Calculated properties

DFT-r2SCAN gives FeRh4Ga5 in P4/mmm a net magnetization of 0.00 μB/atom. r²SCAN+rVV10 gives Cs2PaI2Br4 in C2/m a net magnetization of 0.11 μB/atom. DFT-r2SCAN predicts that Ti6Au2ON in Fm-3m has a net magnetization of 0.29 μB/atom. DFT-PBEsol predicts that L12 Mn3Ge ((001) biaxial strain, ε = -2%) has a net magnetization of 1.24 μB/atom. In the lab, unstrained Mn3Ge (D0_22, I4/mmm) shows a saturation moment per atom of 0.23 μB (298 K, composition Mn3.4Ge). r²SCAN+rVV10 predicts that Ba2ScUS6 in P2_1/c has a net magnetization of 0.00 μB/atom. DFT-r2SCAN gives ScTiAu2 in Pmm2 (3 + 3 superlattice) a net magnetization of 0.31 μB/atom. DFT-r2SCAN gives Rh2CoAl in P4/mmm a net magnetization of 0.78 μB/atom. DFT-r2SCAN gives Sr2Ti3O8 in Cmmm a net magnetization of 0.00 μB/atom. DFT-HSE06 gives Fe3N2 in R-3c (120° magnetic order) a net magnetization of 0.00 μB/atom. WC gives MnIr2Zn in Fm-3m (remark: not the ground state) a net magnetization of 0.77 μB/atom. r²SCAN+U predicts that CsRb2CrF6 in P-1 has a net magnetization of 0.30 μB/atom. DFT-r2SCAN gives Mn3CoAlGe in P4mm a net magnetization of 2.06 μB/atom. DFT-r2SCAN gives NbRhSn in F-43m a net magnetization of 0.00 μB/atom. DFT-r2SCAN predicts that YZr4Co5 in P4/mmm has a net magnetization of 0.43 μB/atom. DFT-r2SCAN gives ZrWO4 in Cmcm a net magnetization of 0.00 μB/atom. DFT-PBE gives MnNi in P4/mmm (remark: in its own antiferromagnetic order) a net magnetization of 0.00 μB/atom. DFT-r2SCAN gives LiAg2US4 in P2/m a net magnetization of 0.00 μB/atom. DFT-r2SCAN predicts that Mn4CuO8 in C2/m has a net magnetization of 1.00 μB/atom. DFT-r2SCAN predicts that VRh in Cmmm has a net magnetization of 0.00 μB/atom. DFT-r2SCAN gives MgCrRh4Ga2 in P4/mmm a net magnetization of 0.00 μB/atom. DFT-r2SCAN gives ScTaC2 in P63/mmc a net magnetization of 0.00 μB/atom. r²SCAN+rVV10 gives C14H14Cl2CuN2 in P-1 a net magnetization of 0.00 μB/atom. r²SCAN+D4 gives PaNTe in P4/nmm a net magnetization of 0.00 μB/atom. DFT-HSE06 gives VPt3 in Pm-3m (+3% uniaxial deformation along [001], cell otherwise fixed) a net magnetization of 0.32 μB/atom. When unstrained VPt3 (Pm-3m) is measured, the saturation moment per atom is 0.025 μB (4.2 K, high-field magnetization to 150 kOe). DFT-r2SCAN gives Hf3FeCo2Pt6 in C2/m a net magnetization of 0.34 μB/atom. DFT-HSE06 gives Rb3NbO4 in Pnma a net magnetization of 0.00 μB/atom. DFT-r2SCAN predicts that Co2Ni13 in P-1 has a net magnetization of 0.87 μB/atom. MS0 predicts that Hf4Ru3Co in Pmmm has a net magnetization of 0.16 μB/atom. DFT-r2SCAN gives Na2Sc2RhO6 in C2/m a net magnetization of 0.00 μB/atom. r²SCAN+rVV10 gives BeZnSb2 in P4_2/mmc a net magnetization of 0.00 μB/atom. r²SCAN+rVV10 gives CdGa2Se4 in C222_1 a net magnetization of 0.00 μB/atom. DFT-r2SCAN gives La4Os6O19 in I23 a net magnetization of 0.07 μB/atom.